AgAuLa$_{2}$O$_{4}$ [P$\bar{1}$], +2% uniaxial strain parallel to [010] / HSE / lattice parameter a: 3.833 Å / unit-cell parameter b: 4.528 Å / cell length c: 8.519 Å / D$_{calc}$: 7.274 g/cm3 / average nearest-neighbor distance ⟨d$_{NN}$⟩: 2.238 Å / shortest O–neighbor distance in the first coordination shell: 2.021 Å
Cs2SnI6 [Fm-3m] / SCAN / lattice parameter a: 11.775 Å; vs observed: a = 11.653 Å (powder, diffraction)
BPdPt$_{2}$ [Imma] / r²SCAN / lattice parameter a: 5.536 Å / unit-cell parameter b: 7.662 Å / cell length c: 5.106 Å / D$_{calc}$: 15.56 g/cm3 / average nearest-neighbor distance ⟨d$_{NN}$⟩: 2.084 Å
Ba$_{3}$HfO$_{9}$Sn$_{2}$ [P$\bar{3}$m1], Na$_{\mathrm{Ba}}$ (site 2 of 2), on 1 of 9 sublattice sites / r²SCAN / lattice parameter a: 5.851 Å / cell length c: 7.175 Å / mean dopant–neighbour distance over the 12 closest atoms: 2.962 Å / change in average atomic volume: -0.482 %
CaMn$_{4}$Si$_{4}$Zr [P4/mmm], Pb$_{\mathrm{Si}}$ (site 2 of 2), on 1 of 16 sublattice sites / GGA-PBEsol / lattice parameter a: 3.794 Å / cell length c: 10.45 Å / mean dopant–neighbour distance over the 5 closest atoms: 2.590 Å / change in average atomic volume: 2.271 %
Co$_{4}$IrZr [F$\bar{4}$3m] / GGA-PBEsol / lattice parameter a: 6.692 Å
LaCo2B2 [I4/mmm], -2% biaxial strain in the (001) plane / r²SCAN / lattice parameter a: 3.509 Å / cell length c: 10.47 Å / D$_{calc}$: 7.172 g/cm3 / average nearest-neighbor distance ⟨d$_{NN}$⟩: 2.172 Å / shortest La–neighbor distance in the first coordination shell: 3.038 Å / maximum distance from La to its first-shell neighbors: 3.509 Å; vs observed: unstrained LaCo2B2 (ThCr2Si2 type, I4/mmm): a = 3.61, c = 10.2 Å (polycrystal, powder X-ray diffraction)
Mg$_{2}$S$_{5}$Se$_{2}$Sn$_{5}$ [R3m] / r²SCAN / lattice parameter a: 4.023 Å / cell length c: 70.18 Å / D$_{calc}$: 4.865 g/cm3 / average nearest-neighbor distance ⟨d$_{NN}$⟩: 2.832 Å / shortest Sn–neighbor distance in the first coordination shell: 2.883 Å / maximum distance from Sn to its first-shell neighbors: 2.967 Å